Simulation summary

formula	symmetry	system	observed	theory	remark	result
C15 CaAl2	Fd-3m	-	volume = 21.49 Å³/atom (diffraction)	DFT-LDA	-	volume 20.2 Å³/atom
Al2SiS	I-42d	-2% uniaxial strain along [100]	-	DFT (PBEsol)	without LO-TO splitting	highest zone-center phonon frequency 470 cm-1
Al2Ga2AsSb3	Pm	neutral gallium-site vacancy (site 2 of 4), 32-atom cell	-	hybrid DFT (HSE06)	-	calculated widest gap near the Fermi level 0.608 eV; calculated gap between filled and empty levels 0.000 eV
NiCuLa2O6	R-3	-	-	r2SCAN+U	-	formation energy -2.36 eV/atom
Ni2BaAs2	C2/c	-	Ni2BaAs2 (phase not stated): band gap = 0 eV (a metal, no gap)	DFT (r2SCAN)	-	calculated band gap 0.00 eV
Ca2SF2	P-3m1	+1.5% shear strain between [0001] and [1-100]	-	AM05	-	energy relative to the unstrained cell 0.603 meV/atom; shear stress 0.746 GPa
Sn2Ni7GeAs2	I4/mmm	-	-	DFT (r2SCAN)	-	width of hyperbolic range 0.00 eV; mean interband ε2 from 800 to 2500 nm 54
Ti4VZn5	Pmmm	-	-	DFT (r2SCAN)	-	cohesive energy 3.29 eV/atom; density 6.28 g/cm³
GaIn2Zr	I4/mmm	(100) surface, 8.2 Å film	-	DFT (r2SCAN)	-	calculated band gap 0.00 eV
ordered Hf0.25Ti0.75O2	P-1	-	-	DFT (r2SCAN)	-	Frohlich binding (hole) 230 meV; Frohlich binding (electron) 469 meV
In3Pd4Zr2	P-3m1	-	-	DFT (r2SCAN)	-	bulk modulus 130 GPa
TaNb5Pt2	P-4m2	-	-	DFT (r2SCAN)	-	width of hyperbolic range 0.00 eV; mean interband ε2 from 800 to 2500 nm 67
disodium metasilicate	Cmc21	p-type carriers	-	HSE06+SOC	-	Seebeck coefficient at 900 K (doping 1e+18 per cm³) 859 μV/K; Seebeck coefficient at 900 K (doping 1e+19 per cm³) 660 μV/K; Seebeck coefficient at 900 K (doping 1e+20 per cm³) 462 μV/K; Seebeck coefficient at 900 K (doping 1e+21 per cm³) 262 μV/K
zirconium orthogermanate	I41/amd	-	-	MACE-MPA-0+D3(BJ) (machine-learned potential)	-	shear modulus (Hill average) 79.38 GPa; Young's modulus (Hill average) 210.2 GPa; elastic constant C11 344.2 GPa; elastic constant C12 74.61 GPa; elastic constant C13 141.6 GPa; elastic constant C33 418.0 GPa
ordered CdTe0.75S0.25	Pmm2	-	-	HSE06+SOC	-	undoped Seebeck coefficient (600 K) -613 μV/K; undoped Seebeck coefficient (900 K) -423 μV/K
RuY3N	Cmcm	-	-	DFT (r2SCAN)	-	site moments (Ru) 0.04 μB
InScS3	Cmc21	conduction electrons	-	r2SCAN+SOC	-	highest power factor over relaxation time (300 K) 23 ×10¹⁰ W/(m K² s); highest power factor over relaxation time (600 K) 43 ×10¹⁰ W/(m K² s); highest power factor over relaxation time (900 K) 51 ×10¹⁰ W/(m K² s)
NbTa2U3C6	C2/m	-	-	DFT (r2SCAN)	-	plasma frequency 2.95 eV; rms Fermi velocity 2.43 ×10⁵ m/s; resistivity times mean free path 15.9 ×10⁻¹⁶ Ω m²; lowest plasma frequency 2.19 eV; highest plasma frequency 3.28 eV; resistivity times mean free path along best axis 12.6 ×10⁻¹⁶ Ω m²
ordered Mg0.8Cd0.2O	C2/m	-	-	DFT (r2SCAN)	-	net magnetic moment 0.00 μB/atom
In5Ag4La2	Immm	-	-	DFT (r2SCAN)	metallic, and in good metals electrons carry most of the heat	bulk over shear modulus 2.64; longitudinal sound speed 3.44 km/s; transverse sound speed 1.73 km/s; mean sound speed 1.94 km/s; Debye temperature 200 K; minimum lattice thermal conductivity 0.46 W/(m K)
Rb3USb3Se8	R-3m	-	-	r2SCAN+rVV10 shifted to the HSE06 gap	-	refractive index at 589 nm (across c) 3.30; refractive index at 589 nm (along c) 2.74
rhombohedral KLuS2(10-14) deposited on cubic Si(110)	-	-	-	r2SCAN+rVV10 with HSE06 band edges	-	valence offset (film less substrate) -1.48 eV; conduction offset (film less substrate) 0.688 eV
Zn4O3S	I-42m	-	-	DFT (PBEsol)	-	lowest optical phonon at the zone centre (negative if imaginary) 107.9 cm⁻¹
PuB2H8	R-3m	-	-	DFT (r2SCAN)	-	magnetisation 0.76 T